Simulation summary

Crystal; Symmetry; Case; experimental value; Method; Remark; Highest Γ-point phonon frequency [1/cm]
Li5 P1 S1; P4/mmm; -; -; BEEF-vdW; without LO-TO splitting; 550
Ir3 V1; P63/mmc; -; -; HSE; without LO-TO splitting; 235
Cu2 Hg1 S4 Si1; Pc; shear strain of +4.5% between the [001] and [010] directions; -; r²SCAN; without LO-TO splitting; 511
F2 Lu2 O1 Se1; R-3m; under biaxial strain of +1% in the (11-20) plane; -; r²SCAN; without LO-TO splitting; 536
Hf3VFe4; P4/mmm; -; -; GGA-PBEsol; without LO-TO splitting; 296
Al1 Ir1 Ru1 Ti1; F-43m; -; -; r²SCAN; without LO-TO splitting; 329
Cr1 Ni3 Pt4; I4/mmm; -; -; GGA-PBEsol; without LO-TO splitting; 277
Mg3ZnO4; Cmmm; -; -; r²SCAN; without LO-TO splitting; 578
rhombohedral MoS2; -; -2% uniaxial deformation along [1-100]; unstrained MoS2 (P63/mmc): highest zone-centre phonon 470 cm⁻¹ (300 K, infrared reflectivity); PET-MAD-S 1.6+D3(BJ) (machine-learned potential); without LO-TO splitting; 443
Bi4 Rh4 S1 Se3; R3; -0.8% uniaxial deformation along [11-20]; -; r²SCAN; without LO-TO splitting; 290
BaMn2SbAs; I4mm; -; -; GGA-PBEsol; "not the ground state; without LO-TO splitting"; 277
Al5 As3 Sb2; Imm2; under biaxial strain of +3% in the (001) plane; -; r²SCAN; without LO-TO splitting; 343
Co1 Ir1 Nb1; P63/mmc; +1.2% uniaxial deformation along [11-20]; -; HSE; without LO-TO splitting; 243
Cl4 O1 Os1 Tl1; C2/m; under biaxial strain of +3% in the (100) plane; -; r²SCAN+rVV10; without LO-TO splitting; 581
Al1 In3 Mg2 Y6; I4mm; using the Y6Zn2AlIn3 cell parameters; -; PET-MAD-S 1.6 (machine-learned potential); without LO-TO splitting; 243
As1 At1 S1; P21/m; -; -; DFT-LDA; without LO-TO splitting; 318
WSiO5; C2/c; -; -; r²SCAN; "has imaginary modes; without LO-TO splitting"; 1108
AgP2Se6; C2/c; -; -; r²SCAN+rVV10; without LO-TO splitting; 447
Ga1 La1 Se2; P21/m; -; -; PET-OMAD-S (machine-learned potential); without LO-TO splitting; 204
Co1 Ni2 Pt1 Si2; P4mm; using the PtPdNi2Si2 cell parameters; -; GGA-PBEsol; without LO-TO splitting; 441
Mo1 P3 Ta1 Ti1; R3; -; -; PET-OMAD-S (machine-learned potential); without LO-TO splitting; 399
Br1 Cl1 Li2; P-4m2; at a pressure of 1 GPa; -; r²SCAN+D3(BJ); without LO-TO splitting; 409
Hf1 Zn4 Zr1; Immm; -; -; MACE-MPA-0 (machine-learned potential); without LO-TO splitting; 225
D022 VAl3; -; shear strain of +6.75% between the [100] and [001] directions; -; vdW-DF-cx; without LO-TO splitting; 399